GGA-PBE run on TaWNb₂ in F4̄3m, No. 216 finished: lowest Γ-point phonon frequency excluding acoustic modes (imaginary reported as negative) = 159.8 cm-1
r²SCAN run on galenobismutite (PbBi₂S₄) finished: clamped-ion dielectric permittivity ε(∞) = 12.23, lowest zone-center optical phonon frequency = 20 cm-1, ω_max(Γ) with LO–TO splitting = 301 cm-1, average frequency ω_avg of the polar lattice vibrations = 44 cm-1
PBE+D3(BJ) run on WS₂ in P6₃/mmc, No. 194, 2D sheet, 3 monolayers finished: calculated band gap = 1.15 eV; vs experiment: WS2 (monolayer, P63/mmc): optical gap 2.0 eV (monolayer, film, photoluminescence)
GGA-PBE run on TaNb₂ in I4/mmm, No. 139 finished: bulk elastic modulus = 180 GPa
GGA-PBEsol run on In₂AlN₃ in P3̄m1, No. 164, uniaxial strain ∥ [0001]: +1.2% finished: stiffness matrix element C13 = 85.88 GPa, stiffness matrix element C33 = 414.8 GPa, stiffness matrix element C44 = 103.6 GPa, energy difference ΔE with respect to the unstrained lattice = 1.884 meV per atom, uniaxial tensile stress (negative in compression) = 4.588 GPa, Poisson's ratio (Voigt–Reuss–Hill average) = 0.253
GGA-PBEsol run on BaNi₂Si in Pmmn, No. 59 finished: temperature coefficient of resistivity (TCR) due to electron-phonon scattering at 300 K = 0.36 % per K
LDA run on ordered Sn₀.₅Ge₀.₅O₂ in Cmmm, No. 65, neutral Sn-on-Ge antisite defect (SnGe), 24-atom simulation cell, with respect to the elemental phases (remark: doubtful: it includes the strain energy of another functional's geometry) finished: energy of formation = 0.19 eV
HSE run on GaAlO3 in R-3c finished: magnetic moment = 0.00 μ_B/atom